Within r2SCAN+U, CaLaMnMoO6 (Pc) is found to have a CV at 50 K of 34 J/(mol K), a CV at 100 K of 92 J/(mol K), a CV at 200 K of 168 J/(mol K), a CV at 298 K of 203 J/(mol K), a CV at 600 K of 236 J/(mol K) and a CV at 1000 K of 244 J/(mol K).
Within DFT-r2SCAN, Sc4As3Te (Cmmm) is found to have a CV at 50 K of 48.0 J/(mol K), a CV at 100 K of 122.4 J/(mol K), a CV at 200 K of 174.4 J/(mol K), a CV at 298 K of 187.2 J/(mol K), a CV at 600 K of 196.8 J/(mol K) and a CV at 1000 K of 198.4 J/(mol K).
CsCoS₂ (Immm, #71) (-1.5% biaxial strain in the (100) plane) was studied in PBEsol+DMFT, where its γel equals 19.404 mJ/(mol K²).
Within r2SCAN+U, Tl₃Cu₂CrF₉ (C2/m, #12) is found to have an energy above the hull (EAH) of 26 meV atom⁻¹, a density of states at the Fermi energy of 0.08 per eV per atom, a Sommerfeld constant without mass enhancement of 3.0 mJ/(mol K²), a calculated density of 7.31 g/cm3 and a ΔHf (incl. SOC) of -2.117 eV/atom.
Within DFT-r2SCAN, Er₂Al₃Ge₄ (Cmce, #64) is found to have an energy above the hull (EAH) of 62 meV atom⁻¹, a density of states at the Fermi energy of 0.23 per eV per atom, a Sommerfeld constant without mass enhancement of 4.95 mJ/(mol K²) and a calculated density of 6.90 g/cm3.
Within PBEsol+DMFT, Zr₄RhCo₃ (P4/mmm, #123) is found to have a γel of 28.680 mJ/(mol K²).
AcOs₂Si₂ (I4/mmm, #139) was studied in DFT-r2SCAN, where its energy above the hull (EAH) equals 0.0 meV atom⁻¹, its atomisation energy per atom equals 6.51 eV/atom, its density of states at the Fermi energy equals 0.33 per eV per atom, its Sommerfeld constant without mass enhancement equals 3.90 mJ/(mol K²), its calculated density equals 11.58 g/cm3 and its ΔHf (incl. SOC) equals -0.681 eV/atom.
Within DFT-r2SCAN, ScCoSi2 (Immm) is found to have an energy above the hull (EAH) of 49 meV atom⁻¹, an atomisation energy per atom of 5.20 eV/atom, a density of states at the Fermi energy of 0.36 per eV per atom, a Sommerfeld constant without mass enhancement of 3.44 mJ/(mol K²) and a calculated density of 4.57 g/cm3.
Ti₄FeZn (P4/mmm, #123) was studied in PBEsol+DMFT, where its γel equals 10.350 mJ/(mol K²).
LiAsF₆ (R3̄, #148) was studied in DFT-PBEsol (remark: doubtful), where its directionally averaged linear coefficient of thermal expansion (CTE) at room temperature equals 60.12 ppm/K, its linear thermal expansion coefficient perpendicular to the c axis at room temperature equals 77.28 ppm/K, its linear thermal expansivity along c at room temperature equals 25.82 ppm/K, its average Grüneisen parameter at room temperature equals 1.013, its Cp at room temperature equals 166.40 J/(mol K) and its third-law entropy at 298.15 K equals 183.44 J/(mol K). In experiments on it, the heat capacity is 162.5 J/(mol K) (298.15 K, adiabatic calorimetry) and the standard entropy is 173.4 J/(mol K) (298.15 K, adiabatic calorimetry).
SrRhAs (P2₁3, #198) was studied in DFT-r2SCAN, where its energy above the hull (EAH) equals 0.0 meV atom⁻¹, its atomisation energy per atom equals 4.37 eV/atom, its density of states at the Fermi energy equals 0.23 per eV per atom, its Sommerfeld constant without mass enhancement equals 1.59 mJ/(mol K²) and its calculated density equals 6.34 g/cm3.
Pd₆Pt₂Cu (C2/m, #12) was studied in DFT-r2SCAN, where its energy above the hull (EAH) equals 74 meV atom⁻¹, its atomisation energy per atom equals 4.41 eV/atom, its density of states at the Fermi energy equals 1.23 per eV per atom, its Sommerfeld constant without mass enhancement equals 26.19 mJ/(mol K²), its calculated density equals 13.61 g/cm3 and its ΔHf (incl. SOC) equals 0.014 eV/atom.
HfTiSn4 (I422) was studied in PBEsol+DMFT, where its γel equals 9.486 mJ/(mol K²).
Within DFT-r2SCAN, Ti₂MoIr (Fm3̄m, #225) is found to have an energy above the hull (EAH) of 0.0 meV atom⁻¹, an atomisation energy per atom of 6.21 eV/atom, a density of states at the Fermi energy of 0.94 per eV per atom, a Sommerfeld constant without mass enhancement of 8.84 mJ/(mol K²), a calculated density of 10.59 g/cm3 and a ΔHf (incl. SOC) of -0.685 eV/atom.
Within DFT-r2SCAN, Ni₄Rh (I4/m, #87) is found to have an energy above the hull (EAH) of 0.0 meV atom⁻¹, an atomisation energy per atom of 4.81 eV/atom, a density of states at the Fermi energy of 1.13 per eV per atom, a Sommerfeld constant without mass enhancement of 13.30 mJ/(mol K²) and a calculated density of 9.92 g/cm3.
Within PBEsol+DMFT, ZrPdAgSn (F4̄3m, #216) is found to have a γel of 3.320 mJ/(mol K²).
Ca6CuZn5 (Cmmm) was studied in DFT-r2SCAN, where its energy above the hull (EAH) equals 45 meV atom⁻¹, its atomisation energy per atom equals 2.16 eV/atom, its density of states at the Fermi energy equals 0.62 per eV per atom, its Sommerfeld constant without mass enhancement equals 17.4 mJ/(mol K²) and its calculated density equals 3.64 g/cm3.
Within DFT-r2SCAN, Mg₂Al (P6̄2m, #189) is found to have an energy above the hull (EAH) of 27 meV atom⁻¹, an atomisation energy per atom of 2.33 eV/atom, a density of states at the Fermi energy of 0.37 per eV per atom, a Sommerfeld constant without mass enhancement of 2.61 mJ/(mol K²) and a calculated density of 2.06 g/cm3.
Within DFT-r2SCAN, Nb₂Ru₃Zn (Cmmm, #65) is found to have an energy above the hull (EAH) of 3 meV atom⁻¹, an atomisation energy per atom of 5.89 eV/atom, a density of states at the Fermi energy of 0.23 per eV per atom, a Sommerfeld constant without mass enhancement of 3.30 mJ/(mol K²) and a calculated density of 10.25 g/cm3.
Within PBEsol+DMFT, HfFeRhIn (F4̄3m, #216) (on the lattice of HfFeRhAl) is found to have a γel of 1.704 mJ/(mol K²).
Within DFT-r2SCAN, Ti2AlB2 (Cmmm) is found to have an energy above the hull (EAH) of 24 meV atom⁻¹, an atomisation energy per atom of 5.89 eV/atom, a density of states at the Fermi energy of 0.33 per eV per atom, a Sommerfeld constant without mass enhancement of 3.90 mJ/(mol K²) and a calculated density of 4.23 g/cm3.
Within DFT-r2SCAN, MnZnAl₂ (I4/mmm, #139) is found to have an energy above the hull (EAH) of 0.0 meV atom⁻¹, an atomisation energy per atom of 3.19 eV/atom, a density of states at the Fermi energy of 0.24 per eV per atom, a Sommerfeld constant without mass enhancement of 2.24 mJ/(mol K²) and a calculated density of 5.12 g/cm3.
Within DFT-r2SCAN, BaMg₆Al₃ (P2₁/c, #14) is found to have an energy above the hull (EAH) of 71 meV atom⁻¹, an atomisation energy per atom of 2.36 eV/atom, a density of states at the Fermi energy of 0.44 per eV per atom, a Sommerfeld constant without mass enhancement of 10.4 mJ/(mol K²) and a calculated density of 2.51 g/cm3.
Within DFT-r2SCAN, Na2IrO3 (C2/m) is found to have an energy above the hull (EAH) of 8 meV atom⁻¹, an atomisation energy per atom of 4.34 eV/atom, a density of states at the Fermi energy of 0.11 per eV per atom, a Sommerfeld constant without mass enhancement of 1.56 mJ/(mol K²), a calculated density of 7.03 g/cm3 and a ΔHf (incl. SOC) of -1.398 eV/atom.